DFT results

At the r²SCAN level, orthorhombic YPtSi [Pnma, no. 62] shows an energy above the convex hull of 8 meV atom⁻¹, an E_coh per atom of 6.11 eV per atom, a D(EF) of 0.41 per eV per atom, an unrenormalized Sommerfeld coefficient γ0 of 2.85 mJ/(mol K²), a mass density of 9.27 g/cc and a formation enthalpy with spin-orbit coupling of -1.278 eV per atom.
According to PBEsol+DMFT, Pd3TeSe5 [R3] (on the lattice of Pt3TeSe5) has an electronic heat capacity coefficient of 8.910 mJ/(mol K²).
At the a learned potential, quasi-harmonic to first order, at constant pressure, on a structure that the potential relaxed and DFT didn't level, monoclinic Ag₃CuTeS [P2₁, no. 4] shows a Cp at 300 K (MLIP) of 150.0 J/(mol K).
At the PBEsol+DMFT level, tetragonal HfTiGe [P4/nmm, no. 129] (+1% biaxial strain parallel to (110)) shows an electronic heat capacity coefficient of 7.131 mJ/(mol K²).
At the PBEsol+DMFT level, hexagonal Co₆BSn₂ [P6̄2m, no. 189] shows an electronic heat capacity coefficient of 108.18 mJ/(mol K²).
At the r²SCAN level, cubic Tb₃Au₃Sb₄ [I4̄3d, no. 220] shows an isochoric heat capacity CV at T = 50 K of 131 J/(mol K), an isochoric heat capacity CV at T = 100 K of 206 J/(mol K), an isochoric heat capacity CV at T = 200 K of 237 J/(mol K), an isochoric heat capacity CV at T = 298 K of 244 J/(mol K), an isochoric heat capacity CV at T = 600 K of 248 J/(mol K) and an isochoric heat capacity CV at T = 1000 K of 249 J/(mol K).
According to harmonic phonons in HSE06 (as a correction to r2SCAN's), hexagonal GeO₂ has a S_vib (298 K, HSE06) of 56.7 J/(mol K), a heat capacity at 298 K in the harmonic approximation (HSE06) of 51.9 J/(mol K), a first phononic band gap edge ratio ω_top/ω_bottom from HSE06 (1 when there is no gap) of 1.2, a highest zone-centre mode wavenumber from HSE06 neglecting LO/TO splitting of 971 cm⁻¹, a frequency of the most unstable phonon mode in HSE06 (negative, or 0 if all modes are stable) of 0 cm⁻¹ and a lowest zone-center optical phonon frequency (HSE06, imaginary shown as negative) of 118 cm⁻¹. Measurements on GeO2 (P3121) find a standard entropy of 55.27 J/(mol K) (trigonal, C8 type, 298 K), a heat capacity of 52.1 J/(mol K) (hexagonal) and a highest zone-centre phonon of 960 cm⁻¹ (Raman).
According to r²SCAN, trigonal Cs₂PtC₂ [P3̄m1, no. 164] has an isochoric heat capacity CV at T = 50 K of 58.0 J/(mol K), an isochoric heat capacity CV at T = 100 K of 76.5 J/(mol K), an isochoric heat capacity CV at T = 200 K of 95.0 J/(mol K), an isochoric heat capacity CV at T = 298 K of 104.0 J/(mol K), an isochoric heat capacity CV at T = 600 K of 114.5 J/(mol K) and an isochoric heat capacity CV at T = 1000 K of 120.0 J/(mol K).
According to r²SCAN, delafossite AgInO₂ has an isochoric heat capacity CV at T = 50 K of 23.6 J/(mol K), an isochoric heat capacity CV at T = 100 K of 42.0 J/(mol K), an isochoric heat capacity CV at T = 200 K of 68.8 J/(mol K), an isochoric heat capacity CV at T = 298 K of 82.0 J/(mol K), an isochoric heat capacity CV at T = 600 K of 94.4 J/(mol K) and an isochoric heat capacity CV at T = 1000 K of 98.0 J/(mol K).
At the r²SCAN level, orthorhombic Cu₅NiS₄ [Pmmn, no. 59] shows an energy above the convex hull of 64 meV atom⁻¹, an E_coh per atom of 3.83 eV per atom, a D(EF) of 0.40 per eV per atom, an unrenormalized Sommerfeld coefficient γ0 of 9.4 mJ/(mol K²) and a mass density of 5.38 g/cc.
At the r²SCAN level, orthorhombic NiInHfSe₃ [Cmcm, no. 63] shows an energy above the convex hull of 117 meV atom⁻¹, an E_coh per atom of 4.39 eV per atom, a D(EF) of 0.27 per eV per atom, an unrenormalized Sommerfeld coefficient γ0 of 3.84 mJ/(mol K²), a mass density of 7.20 g/cc and a formation enthalpy with spin-orbit coupling of -0.883 eV per atom.
At the r2SCAN+rVV10 level, amorphous Si–B–C–N (24 at.% Si, 20 at.% B, 38 at.% C and 18 at.% N, 3.048 g/cc) (remark: a learned potential made the glass) shows a phonon entropy at 300 K of 0.937 k_B per atom and a vibrational zero-point energy of 127 meV atom⁻¹.